DFT results

Crystal & Symmetry & Case & experiment & Method & Remark & Result \\
\hline
CsCl-type TiNi & - & - & - & DFT-r2SCAN & - & mean Bader atomic volume of titanium 10.1 Å^3; mean Bader atomic volume of nickel 16.6 Å^3 \\
CsCo2Se2 & I4/mmm & I substituting for Se, 1 in 10 & - & DFT-HSE06 & - & DOS within ~0.4 eV of EF 0.170 states/eV per atom; spin polarization near the Fermi level -55.88 %; cell spin magnetic moment 24 μ_B; maximum local spin moment 2.254 μ_B \\
yttrium aluminum titanium oxide (YAlTiO5) & Pbam & p-type carriers & - & r2SCAN + spin-orbit coupling & The holes are so heavy that they may hop rather than move in bands, which the calculation assumes & absolute Seebeck coefficient S(T = 300 K) at doping level N = 1e+18 cm⁻³ 756 μV/K; absolute Seebeck coefficient S(T = 300 K) at doping level N = 1e+19 cm⁻³ 558 μV/K; absolute Seebeck coefficient S(T = 300 K) at doping level N = 1e+20 cm⁻³ 361 μV/K; absolute Seebeck coefficient S(T = 300 K) at doping level N = 1e+21 cm⁻³ 171 μV/K \\
MgSe2O5 & Pbcn & interstitial O & - & DFT-HSE06 & further charges may be stable & trap level Et − Ev (0/2-) 2.35 eV; trap depth Ec − Et (0/2-) 2.05 eV \\
MnAuAsO & P4/nmm & - & - & DFT-r2SCAN & elastically unstable & elastic stiffness constant C11 101 GPa; elastic stiffness constant C12 111 GPa; elastic stiffness constant C13 52.2 GPa; elastic stiffness constant C33 66.5 GPa; elastic stiffness constant C44 11.2 GPa; elastic stiffness constant C66 48.5 GPa \\
Ti-W-Zn compound Ti4WZn3 & P4/mmm & - & - & DFT-HSE06 & doubtful: it includes the strain energy of another functional's geometry & E_form -0.14 eV atom⁻¹ \\
lanthanum magnesium nickel antimonide (La2MgNi3Sb4) & P-4m2 & - & - & DFT-r2SCAN & - & plasma frequency 2.64 eV; r.m.s. Fermi speed 3.93 ×10⁵ m/s; figure of merit ρ0λ 31.7 ×10⁻¹⁶ Ω m²; smallest intraband plasma frequency 2.23 eV; maximum plasma frequency 2.82 eV; best-axis ρλ 28.9 ×10⁻¹⁶ Ω m² \\
Y-Ag-In compound Y2Ag2In & P4/mbm & - & - & DFT-r2SCAN & - & shear modulus 28.3 GPa; E 75.3 GPa; Poisson ratio (ν) 0.33; mass density 7.09 g/cm^3; bulk modulus B 72.9 GPa; elastic anisotropy index Aᵁ 0.83 \\
valentinite (Sb2O3) & - & interstitial H atom & - & r2SCAN with HSE06 band edges & - & trap level Et − Ev (+/-) 2.23 eV; trap depth Ec − Et (+/-) 0.96 eV \\
Sc-Zr-Ni compound ScZrNi & Pnma & - & - & DFT-r2SCAN & metallic, and in good metals electrons carry most of the heat & B/G ratio 2.75; longitudinal sound velocity 5.10 km s⁻¹; transverse wave speed cT 2.53 km s⁻¹; vm 2.83 km s⁻¹; Debye characteristic temperature 317 K; minimum phonon thermal conductivity 0.80 W/m·K \\
pyroxene CaZnGe2O6 & - & Eu substitutional on Ca, at the defect's most favorable μ limit & - & r2SCAN with HSE06 band edges & - & defect formation enthalpy with the Fermi energy at midgap -0.44 eV \\
hexagonal GaN(11-20) covered by monoclinic ScAl3N4(010) [wurtzite (11-20)] & - & - & - & r2SCAN+rVV10 with HSE06 band edges & - & barrier height for holes going from ScAl3N4 to GaN -0.679 eV; barrier height for electrons going from GaN to ScAl3N4 1.16 eV \\
C4H6FO6Tb & C2/m & - & - & r2SCAN+rVV10 & - & electric field gradient Vzz at F 2.44 ×10²¹ V/m²; ηQ(F) 0.25 \\
zirconium zinc arsenide (Zr5ZnAs3) & P63/mcm & - & - & DFT-r2SCAN & - & electric field gradient Vzz at Zn -1.29 ×10²¹ V/m²; ηQ(Zn) 0.00; magnitude of CQ(Zn) 3.81 MHz; highest NQR transition frequency for Zn 1.14 MHz; electric field gradient Vzz at As 1.83 ×10²¹ V/m²; ηQ(As) 0.60 \\
Ti-Mo-Co-Ni compound Ti2MoCo6Ni3 & R3m & - & - & r2SCAN + spin-orbit coupling & - & spin part of the magnetisation 0.33 T \\
Y3(BO3)S3 & P-1 & - & - & DFT-r2SCAN & - & formation energy relative to the convex hull 15 meV/atom; E_coh per atom 6.47 eV atom⁻¹; mass density 4.27 g/cm^3 \\
ferroelectric LiNbO3 & R3c & external pressure of 6 GPa & LiNbO3 (R3c) at ambient pressure: thermal conductivity = 4.434 W/(m K) (295 K), thermal conductivity = 4.5 W/(m K) (single crystal, in the basal plane, 300 K), thermal conductivity = 4.4 W/(m K) (single crystal, along c, 300 K) & DFT-PBEsol & - & softest optical mode frequency at q = 0 (negative if unstable) 161.9 cm-1; average lattice thermal conductivity at room temperature 6.140 W/m·K; phonon thermal conductivity perpendicular to the c-axis at room temperature 5.640 W/m·K; κL along the c axis at room temperature 7.138 W/m·K; κl,avg (300 K, no isotope scattering) 6.154 W/m·K \\
Ba2WMoO8 & I-4 & - & - & DFT-r2SCAN & - & magnetic moment per atom 0.00 μ_B/atom \\
Zr-Mo-Ga compound Zr4MoGa3 & I4/mcm & external pressure of 8 GPa & - & DFT-r2SCAN & - & volume change -5.341 % \\
strontium bismuth oxide (SrBi2O6) & P-31m & Bi self-interstitial & - & DD-RSH-CAM & - & trap level Et − Ev (3+/2+) 3.02 eV; trap depth Ec − Et (3+/2+) 1.05 eV; trap level Et − Ev (2+/+) 3.08 eV; trap depth Ec − Et (2+/+) 0.99 eV; trap level Et − Ev (+/0) 4.02 eV; trap depth Ec − Et (+/0) 0.05 eV \\
Mg-La-Y compound MgLaY & I4mm & - & - & DFT-HSE06 & - & cell volume per atom 31.8 Å3/atom \\
1L-arsenene in contact with Mo(111) & - & - & - & r2SCAN+rVV10 & the sheet didn't stay whole & work of adhesion W_adh for rigid separation 5.287 J/m2; vertical distance between the monolayer and the surface 1.324 Å; contact work function 4.102 eV; vacuum level shift on adding the 2D layer 0.513 eV \\
BaSiF & R-3m & - & - & DFT-r2SCAN & - & bulk modulus 56 GPa \\
ZrV2Mn & P4/mmm & - & - & DFT-r2SCAN & - & DOS within ~0.4 eV of EF 0.996 states/eV per atom \\
lanthanum tin arsenide (La8SnAs5) & I-4 & - & - & r2SCAN+rVV10 & - & centroid of the occupied Sn 5p PDOS (EF = 0) -1.58 eV; number of 4s electrons per arsenic atom in filled states 1.5; centroid of the occupied As 4s PDOS (EF = 0) -10.60 eV; number of 4p electrons per arsenic atom in filled states 3.7; centroid of the occupied As 4p PDOS (EF = 0) -2.74 eV \\
gadolinium iridium telluride (Gd4IrTe3) & P21/m & - & - & r2SCAN+rVV10 & - & magnetic moment per atom 1.87 μ_B/atom \\
indium iridium oxide (In6IrO12) & R-3 & - & - & DFT-r2SCAN & - & mean Bader atomic volume of indium 11.8 Å^3; mean Bader atomic volume of iridium 10.7 Å^3; mean Bader atomic volume of oxygen 12.6 Å^3 \\
Ti-Zn-Ga compound Ti2ZnGa & P4/mmm & - & - & DFT-r2SCAN & - & E_form -0.38 eV atom⁻¹ \\
hafnium titanium niobium nitride (HfTi3NbN5) & R3m & - & - & DFT-r2SCAN & - & cell volume per atom 10.2 Å3/atom \\
Y-Ta-Pt compound Y3TaPt12 & P4/mmm & - & - & DFT-r2SCAN & - & ρλ product along the least favorable axis 21.7 ×10⁻¹⁶ Ω m² \\
ordered Cd0.5Zn0.5Te & Cm & - & - & r2SCAN+rVV10 and r2SCAN & - & longitudinal piezoelectric e constant maximised over direction 0.05 C/m2; effective d33 along the optimum direction 0.9 pC/N; maximum piezoelectric strain constant in shear 1.7 pC/N; hydrostatic charge coefficient dh (absolute value) 0.2 pC/N; largest longitudinal piezoelectric voltage constant 10.0 mV m/N; maximum piezoelectric coupling k² for the thickness mode 0.0 % \\
NbCr2B4 & Immm & - & - & DFT-r2SCAN & - & magnitude of CQ(Cr) 7.86 MHz; highest NQR transition frequency for Cr 4.04 MHz \\